Computed values

HSE06 gives NaZr2N3 (No. 71) a calculated smallest direct gap of 2.01 eV.
WC gives the (110) surface of Ti2CuAl (Pmmm) (4.6 Å film) a D(E) averaged from about 0.2 eV below to about 0.2 eV above EF of 1.354 states/eV per atom.
PET-OMat-S (machine-learned potential) gives dolomite CaMgC2O6 a V/N of 11 A^3/atom. Measurements on it find a volume of 10.65 Å³/atom (diffraction).
PBE gives PrSb2O4I (P4/mmm) a formation energy from the elements of -1.8 eV/atom.
BLYP predicts that BaLi (Pm-3m) has a V/N of 42 A^3/atom.
r2SCAN+rVV10 predicts that SO3 (Pna21) has a formation energy from the elements of -1.1 eV/atom. As measured, SO3 (I, β) has a formation enthalpy of -108.63 kcal/mol (298 K).
PBE gives Sr2HfTiO6 (P4/mmm) (at 15 GPa) (remark: doubtful) a reciprocal of the direction-averaged inverse hole effective mass of 1.234 m₀.
LDA gives 3R-calcium digermanide a V/N of 23 A^3/atom.
PBEsol predicts that LiPt (No. 187) has a D(E) averaged from about 0.2 eV below to about 0.2 eV above EF of 0.297 states/eV per atom, a mean Fermi speed of 8.647 10⁵ m/s, a G_VRH of 57.53 GPa, a Hill-averaged Young's modulus of 150.3 GPa, an elastic stiffness constant C11 of 308.1 GPa and an elastic stiffness constant C12 of 132.2 GPa.
PBEsol predicts that CoPd (No. 187) ((1,1) superlattice) has a density of 10.77 g cm⁻³, an average nearest-neighbor distance of 2.593 Å, a unit cell dimension a of 2.652 Å, a c-axis lattice parameter of 4.186 Å, a mean separation ⟨d⟩ between cobalt and its 12 closest neighbors of 2.623 Å and a mean separation ⟨d⟩ between palladium and its 12 closest neighbors of 2.623 Å.
r2SCAN+U predicts that Fe5(OH)3F7 (No. 1) has a density of 3.97 g cm⁻³ and an energy above the convex hull of competing phases of 16 meV/atom.
r2SCAN predicts that NaScRhH6 (No. 216) has a formation energy from the elements of -0.4 eV/atom.
r2SCAN predicts that α-dimagnesium diphosphate has a density of 3.09 g cm⁻³, an energy above the convex hull of competing phases of -24 meV/atom and a crystal binding energy relative to isolated atoms of 5.51 eV/atom. As measured, Mg2P2O7 (P21/c) has a density of 3.06 g/cm³ (monoclinic).
r2SCAN gives ferrous hydride (No. 139) a formation energy from the elements of 0.2 eV/atom.
r2SCAN+rVV10 gives KBOS (Cc) a V/N of 20 A^3/atom.
r2SCAN with independent particles and HSE06's gap, at 589 nm predicts that β-diboron trioxide (No. 36) (gap: HSE06, wavelength: 589, thickness: 500) has a real part of the refractive index at 589 nm (provided the direct gap exceeds the photon energy) of 1.67 and a birefringence Δn at 589 nm for a photon energy below the direct gap of 0.020.